Calculated properties

Ga2 Pt1 Rh3 in P-3m1, trigonal, on the lattice of Rh3NiGa2 | PBEsol+DMFT | electronic heat capacity coefficient: 7.242 mJ/(mol K²)
Al2 Ga1 Y2 in C2/m, monoclinic | r2SCAN | E_above_hull: 73 meV atom⁻¹ | atomization energy per atom: 4.23 eV/atom | density of states at the Fermi energy: 0.51 per eV per atom | bare electronic specific heat coefficient γ: 6.00 mJ/(mol K²) | crystallographic density D_x: 4.49 g/cm^3
Al3 Cu1 Ti12 in P4/mmm, tetragonal | r2SCAN | E_above_hull: 44 meV atom⁻¹ | atomization energy per atom: 4.63 eV/atom | density of states at the Fermi energy: 0.88 per eV per atom | bare electronic specific heat coefficient γ: 33.3 mJ/(mol K²) | crystallographic density D_x: 4.56 g/cm^3
amorphous Si0.3Ge0.29Se0.22S0.19 | r2SCAN+rVV10 (remark: a learned potential made the glass) | vibrational entropy at 300 K: 3.69 k_B per atom | ZPVE: 42.4 meV atom⁻¹
Co1 Ge4 Ir1 (1 0 1) in P4/mmm, tetragonal, 6.6 Å film | PBEsol+DMFT | electronic heat capacity coefficient: 11.328 mJ/(mol K²)
amorphous Te0.47Ga0.27Se0.21Ge0.05 | r2SCAN+rVV10 (remark: a learned potential made the glass) | vibrational entropy at 300 K: 5.24 k_B per atom | ZPVE: 23.3 meV atom⁻¹
MnPt3Al2 in Imma | r2SCAN | E_above_hull: 38 meV atom⁻¹ | atomization energy per atom: 5.53 eV/atom | density of states at the Fermi energy: 0.30 per eV per atom | bare electronic specific heat coefficient γ: 4.26 mJ/(mol K²) | crystallographic density D_x: 13.3 g/cm^3 | ΔH_f (incl. SOC): -0.929 eV/atom
Hf3 N8 Sc3 Ta1 in R-3m, rhombohedral | r2SCAN | E_above_hull: 44 meV atom⁻¹ | atomization energy per atom: 7.08 eV/atom | density of states at the Fermi energy: 0.14 per eV per atom | bare electronic specific heat coefficient γ: 5.1 mJ/(mol K²) | crystallographic density D_x: 8.88 g/cm^3 | ΔH_f (incl. SOC): -1.917 eV/atom
Nb1 Si1 in Cmcm, orthorhombic | r2SCAN, harmonic | r2SCAN first phonon gap ω_top/ω_bottom (no gap = 1): 1.37 | phonon zero-point energy computed with the r2SCAN functional: 49.0 meV atom⁻¹ | lattice vibrational entropy (r2SCAN, T = 298 K): 47.6 J/(mol K)
Mo2 Nb1 W1 in P4/mmm, tetragonal | PET-OMAD-S (machine-learned potential) | min. optical phonon freq. at Γ (imag. as negative): 145.8 1/cm | mean linear expansion coefficient α at 300 K: 5.340 10⁻⁶/K | α_⊥c(300 K): 5.267 10⁻⁶/K | c-axis coefficient of thermal expansion (CTE) at 300 K: 5.488 10⁻⁶/K | overall Grueneisen parameter (T = 300 K): 1.601 | constant-pressure heat capacity at 300 K: 93.88 J/(mol K)
Hf1 Mo1 N3 W1 in Imm2, orthorhombic, at 7.5 GPa | PBEsol+DMFT | electronic heat capacity coefficient: 7.866 mJ/(mol K²)
ordered Ga0.5Al0.5P in Pmm2, orthorhombic | PET-OMAD-S (machine-learned potential) | min. optical phonon freq. at Γ (imag. as negative): 73.90 1/cm | mean linear expansion coefficient α at 300 K: 3.465 10⁻⁶/K | overall Grueneisen parameter (T = 300 K): 0.480 | constant-pressure heat capacity at 300 K: 42.74 J/(mol K) | absolute entropy at 298.15 K: 49.40 J/(mol K)
Hf1 S1 Se1 in P3m1, trigonal | r2SCAN+rVV10 | isochoric molar heat capacity at 50 K: 21.6 J/(mol K) | isochoric molar heat capacity at 100 K: 45.0 J/(mol K) | isochoric molar heat capacity at 200 K: 64.2 J/(mol K) | isochoric molar heat capacity at 298 K: 69.6 J/(mol K) | isochoric molar heat capacity at 600 K: 73.5 J/(mol K) | isochoric molar heat capacity at 1000 K: 74.4 J/(mol K)
Pd4 Ti3 Zn2 in C2/m, monoclinic | r2SCAN | E_above_hull: 55 meV atom⁻¹ | atomization energy per atom: 4.24 eV/atom | density of states at the Fermi energy: 0.49 per eV per atom | bare electronic specific heat coefficient γ: 10.44 mJ/(mol K²) | crystallographic density D_x: 8.56 g/cm^3
Ag2 Cr2 Rh1 S6 in C2/m, monoclinic | r2SCAN | E_above_hull: 68 meV atom⁻¹ | atomization energy per atom: 3.89 eV/atom | density of states at the Fermi energy: 0.13 per eV per atom | bare electronic specific heat coefficient γ: 3.4 mJ/(mol K²) | crystallographic density D_x: 4.61 g/cm^3
RuO(SO4) in C2/c | r2SCAN | isochoric molar heat capacity at 50 K: 15.4 J/(mol K) | isochoric molar heat capacity at 100 K: 42.0 J/(mol K) | isochoric molar heat capacity at 200 K: 84.7 J/(mol K) | isochoric molar heat capacity at 298 K: 112.0 J/(mol K) | isochoric molar heat capacity at 600 K: 150.5 J/(mol K) | isochoric molar heat capacity at 1000 K: 164.5 J/(mol K)
Ag1 Ca1 In3 in I4mm, tetragonal | r2SCAN | E_above_hull: 34 meV atom⁻¹ | atomization energy per atom: 2.78 eV/atom | density of states at the Fermi energy: 0.29 per eV per atom | bare electronic specific heat coefficient γ: 3.40 mJ/(mol K²) | crystallographic density D_x: 6.44 g/cm^3
C1 V2 in P-3m1, trigonal, -2% biaxial strain in the (11-20) plane | PBEsol+DMFT | electronic heat capacity coefficient: 3.531 mJ/(mol K²); vs lab value: unstrained VC0.5 (alloy, orthorhombic, Pbcn): Sommerfeld coefficient = 2.27 mJ/(mol K²)
Bi4 Pd3 Rh1 Sr2 in P-4m2, tetragonal | r2SCAN+rVV10 | E_above_hull: 28 meV atom⁻¹ | atomization energy per atom: 3.90 eV/atom | density of states at the Fermi energy: 0.57 per eV per atom | bare electronic specific heat coefficient γ: 13.4 mJ/(mol K²) | crystallographic density D_x: 9.58 g/cm^3 | ΔH_f (incl. SOC): -0.535 eV/atom
Ag1 Br6 In1 K1 in P312, trigonal | r2SCAN+rVV10 | E_above_hull: 63 meV atom⁻¹ | atomization energy per atom: 2.68 eV/atom | density of states at the Fermi energy: 0.74 per eV per atom | bare electronic specific heat coefficient γ: 15.57 mJ/(mol K²) | crystallographic density D_x: 4.20 g/cm^3
Co4 Ga3 Nb1 in I4/mmm, tetragonal | PBEsol+DMFT | electronic heat capacity coefficient: 45.584 mJ/(mol K²)
Ag1 Fe1 Pd4 in Pmmm, orthorhombic | r2SCAN | E_above_hull: 43 meV atom⁻¹ | atomization energy per atom: 4.08 eV/atom | density of states at the Fermi energy: 0.50 per eV per atom | bare electronic specific heat coefficient γ: 7.08 mJ/(mol K²) | crystallographic density D_x: 10.92 g/cm^3
O6 Pd3 Sr1 in Cmmm, orthorhombic | r2SCAN | isochoric molar heat capacity at 50 K: 24 J/(mol K) | isochoric molar heat capacity at 100 K: 70 J/(mol K) | isochoric molar heat capacity at 200 K: 146 J/(mol K) | isochoric molar heat capacity at 298 K: 189 J/(mol K) | isochoric molar heat capacity at 600 K: 231 J/(mol K) | isochoric molar heat capacity at 1000 K: 243 J/(mol K)
Sc2MgH2 in I4/mmm | r2SCAN | E_above_hull: 0.0 meV atom⁻¹ | atomization energy per atom: 3.36 eV/atom | density of states at the Fermi energy: 0.33 per eV per atom | bare electronic specific heat coefficient γ: 3.95 mJ/(mol K²) | crystallographic density D_x: 2.64 g/cm^3
Sc2MnRu3 in P63/mmc | r2SCAN | E_above_hull: 19 meV atom⁻¹ | atomization energy per atom: 5.43 eV/atom | density of states at the Fermi energy: 0.94 per eV per atom | bare electronic specific heat coefficient γ: 13.26 mJ/(mol K²) | crystallographic density D_x: 7.73 g/cm^3
Be1 Cu1 S2 in P-4m2, tetragonal | PBEsol+DMFT | electronic heat capacity coefficient: 4.996 mJ/(mol K²)
Ga2 Mn3 Si1 Tm3 in P-62m, hexagonal | r2SCAN | E_above_hull: 8 meV atom⁻¹ | density of states at the Fermi energy: 0.44 per eV per atom | bare electronic specific heat coefficient γ: 9.27 mJ/(mol K²) | crystallographic density D_x: 8.08 g/cm^3 | net magnetic moment excluding 4f moments: 0.00 μB per formula unit
I8 In2 Sr1 in C2/m, monoclinic | r2SCAN+rVV10, harmonic, at constant volume | isochoric heat capacity at 298 K from r2SCAN harmonic lattice dynamics: 270 J/(mol K)
Ir1 Ta1 Ti2 in P4_2/mmc, tetragonal | PBEsol+DMFT | electronic heat capacity coefficient: 11.548 mJ/(mol K²)
O6 Rh2 U1 in P4_2/mnm, tetragonal | r2SCAN | isochoric molar heat capacity at 50 K: 21.6 J/(mol K) | isochoric molar heat capacity at 100 K: 64.8 J/(mol K) | isochoric molar heat capacity at 200 K: 131.4 J/(mol K) | isochoric molar heat capacity at 298 K: 168.3 J/(mol K) | isochoric molar heat capacity at 600 K: 207.0 J/(mol K) | isochoric molar heat capacity at 1000 K: 217.8 J/(mol K)
As4 Eu3 Si2 in P2_1/c, monoclinic | r2SCAN+rVV10 | E_above_hull: 0.0 meV atom⁻¹ | atomization energy per atom: 4.25 eV/atom | density of states at the Fermi energy: 0.35 per eV per atom | bare electronic specific heat coefficient γ: 7.47 mJ/(mol K²) | crystallographic density D_x: 6.10 g/cm^3
Zn2SiO4 in R-3 | r2SCAN | 300 K volume: 12.48 Å^3/atom | theoretical density at a temperature of 300 K: 4.24 g/cm^3 | bulk modulus K_0 in the static approximation: 137 GPa | inverse compressibility at 0 K: 135 GPa | inverse compressibility at 300 K: 135 GPa | Cp at 300 K: 123.2 J/(mol K); vs lab value: volume = 12.46 Å³/atom (diffraction), density = 4 g/cm³ (willemite, specific gravity), heat capacity = 123.3 J/(mol K) (298.15 K, evaluated compilation)